Calculated properties

With DFT-r2SCAN, we obtain for Al2Zn4Sc3 [C2/m, #12] an E_f of -0.5 eV/atom.

Calculations on the (1 1 0) surface plane of InLa3Te6 [Cmc2_1, #36] (Te termination above La, Te, Te, La, Te, In and LaTe, from the bulk band edges) with r2SCAN+rVV10 yield a surface ionisation energy of 5.2 eV.

Calculations on Ni4B3 [Pnma, #62] (at 300 K) with DFT-r2SCAN yield a size of cubic forces relative to harmonic forces in per cent for classical thermal motion of 17, a percentage contribution of four-phonon processes to the scattering of heat-carrying phonons of 6 and a wave-like tunneling share of κ_L in percent of 6.

Calculations on SrY2ZnO5 [P4/ncc] with DFT-r2SCAN yield a density ρ of 5.80 g/cm³, a decomposition energy (negative if stable) of 47 meV atom⁻¹ and a cohesive energy of 5.99 eV/atom.

With DFT-r2SCAN, we obtain for Cu2GeTe2S [Imm2, #44] a principal component of the electric field gradient at the copper site of -2.63 ×10²¹ V/m², a (V_xx − V_yy)/V_zz at the Cu site of 0.33, a magnitude of the Cu quadrupole coupling constant of 14.0 MHz, a Cu NQR frequency ν_NQR (highest line) of 7.13 MHz, a principal component of the electric field gradient at the germanium site of 6.80 ×10²¹ V/m² and a (V_xx − V_yy)/V_zz at the Ge site of 0.99.

Calculations on a dilute Cr solute in HfB12 [Fm-3m] with DFT-r2SCAN (remark: it replaces Hf) yield a solution energy at the solubility limit of 1.39 eV, a volume change of the host lattice of -1.0 Å³ per solute atom and a solute magnetic moment of 2.7 μB.

Calculations on a Li atom occupying a Mg lattice site in AlZn6Mg8CuTe16 [I-42m, #121] with the study of a defect (r2SCAN, against HSE06's band edges, with one trapped carrier's self-interaction removed) yield a defect formation energy E_f (E_F at midgap, most favorable chemical potentials) of 0.01 eV.

Calculations on tetragonal FePt(001) on monoclinic Ga2O3(100) with r2SCAN+rVV10 yield a minimum interfacial distance of 2.03 Å and an interfacial dipole of 0.62 eV.

With DFT-r2SCAN, we obtain for the (0 1 7) surface plane of Ni4La3Si4 [Immm, #71] (no spin) an electron work function of 3.5 eV.

With HISS, we obtain for NiIrMo2 [Pmm2, #25] a min. optical phonon freq. at Γ (imag. as negative) of 81.17 1/cm.

Calculations on GaPtMgCa [Amm2, #38] with DFT-r2SCAN yield an ε_2 at 3 eV excluding the intraband (Drude) term of 13 and an ε_2 at 5 eV excluding the intraband (Drude) term of 3.7.

Calculations on a Cd atom occupying an Ag lattice site (next to 9 Ag and 3 Co) in AgCo [P-6m2, #187] (1 in 27) with SOGGA yield a DOS within ~0.4 eV of E_F of 0.796 states/eV per atom, a spin polarization around the Fermi energy of -57.46 %, a M_tot per cell of 46.21 μB and a maximum atom-resolved spin moment of 1.761 μB.

Calculations on Pt2Al3 [P-3m1] with DFT-r2SCAN yield a plasma energy ħω_p along a of 6.1 eV and a ħω_p,c of 4.3 eV.

Calculations on BiSeI [Pnma, #62] with r2SCAN+D4 yield an E_f of -0.5 eV/atom. Experiment gives it a formation enthalpy of -102.4 kJ/mol (powder, 298 K, EMF with an ionic-liquid electrolyte).

With DFT-r2SCAN, we obtain for Mg2SnGeN4 [I-4] an effective mass of electrons of 0.21 m₀.

Calculations on Au2Ti [I4/mmm, #139] with vdW-DF3-opt2 (remark: in its own antiferromagnetic order) yield a net magnetization of 0.0 μ_B/atom.

Calculations on Al3Sc(111) on ReB2(10−10) (rhenium diboride structure) with r2SCAN+rVV10 (remark: this method failed its lab check) yield an interfacial cleavage energy of 4.24 J/m2, an effective work of adhesion min(W_sep, 2γ_metal) of 3.00 J/m2 and a wetting angle of 0 deg.

With DFT-r2SCAN, we obtain for non-crystalline Ge0.36Te0.32Se0.32 (remark: a learned potential made the glass) a static dielectric constant ε_0 of 15.416.

With r2SCAN+rVV10, we obtain for Bi3Pd2Sr [C2/m, #12] a DOS at E_F of 0.42 per eV per atom.

Calculations on CuHf2BaAs4 [Cmcm, #63] with DFT-r2SCAN yield an intensity reflection coefficient at 450 nm of 44 %, an intensity reflection coefficient at 550 nm of 47 %, an intensity reflection coefficient at 633 nm of 44 % and an intensity reflection coefficient at 650 nm of 45 %.

Calculations on CuCN2 [Cmcm, #63] with DFT-r2SCAN yield an elastic modulus c11 of 215 GPa, an elastic modulus c12 of 23.2 GPa, an elastic modulus c13 of 56.2 GPa, an elastic modulus c22 of 42.2 GPa, an elastic modulus c23 of 16.6 GPa and an elastic modulus c33 of 210 GPa.

Calculations on a Pm atom occupying a Sr lattice site in Ruddlesden–Popper Ti2Sr3O7 (site 4e at 0 0 0.18) with r2SCAN with HSE06 band edges (remark: Its formation energy is below zero at every Fermi level, so either the crystal takes up this defect in bulk, or a competing phase that would limit it isn't listed; 4f levels left out) yield a (0/+) donor level above the valence band of 3.44 eV and a (0/+) donor level below the conduction band of 0.00 eV.

Calculations on Sc2MnCuC [P4/mmm] with r2SCAN + spin-orbit coupling yield a magnetocrystalline anisotropy K of -0.36 MJ/m³ and an E_MCA of -0.18 meV per magnetic atom.

With r2SCAN+U, we obtain for HfCoSr2O6 [Fm-3m, #225] an E_f of -2.8 eV/atom.

With DFT-r2SCAN, we obtain for TaScGe [P4/nmm, #129] a Re(ε) at 633 nm of 4.1 and an ε_2 at 633 nm of 22.

Calculations on Cr3Pt [Pm-3n] with DFT-r2SCAN yield an E_f of -0.1 eV/atom.

With MS2, we obtain for Y3Ga [P4/mmm] a volume of 28 Å3/atom.

Calculations on honeycomb IrLi2O3 with DFT-PBE yield a B_0 of 119 GPa. When it is measured, the bulk modulus is 106 GPa (single crystal, synchrotron single-crystal XRD to 3.8 GPa).

With r2SCAN + spin-orbit coupling, we obtain for holes in C8H4K2O4 [P2_1/c, #14] (remark: The holes are so heavy that they may hop rather than move in bands, which the calculation assumes) a Seebeck coefficient at 300 K and a carrier concentration of 1e+18 cm⁻³ of 734 uV/K, a Seebeck coefficient at 300 K and a carrier concentration of 1e+19 cm⁻³ of 536 uV/K, a Seebeck coefficient at 300 K and a carrier concentration of 1e+20 cm⁻³ of 337 uV/K and a Seebeck coefficient at 300 K and a carrier concentration of 1e+21 cm⁻³ of 138 uV/K.

With r2SCAN+rVV10, we obtain for ordered K0.5Na0.5InCl4 [I-4, #82] an in-plane (ab) electron effective mass of 0.51 m₀ and an electron m* (∥ c) of 0.65 m₀.

Calculations on hexagonal NiCsF3 [P6_3/mmc, #194] with r2SCAN+U yield an onset of opposite-spin states below the top of the valence band of 0.12 eV and an onset of opposite-spin states above the bottom of the conduction band of 0.70 eV.

Calculations on GeO2 [C2, #5] with DFT-r2SCAN yield a Pugh's ductility index (B/G) of 1.57, a longitudinal sound velocity of 3.85 km/s, a transverse acoustic velocity of 2.26 km/s, an average speed of sound of 2.50 km/s, a T_D of 294 K and a glass limit of κ_lat of 0.73 W/mK. In experiments on GeO2 (amorphous), the longitudinal speed of sound is 3.61 km/s (290 K) and the transverse speed of sound is 2.21 km/s (290 K). In experiments on GeO2 (tetragonal, P42/mnm), the Debye temperature is 870 K.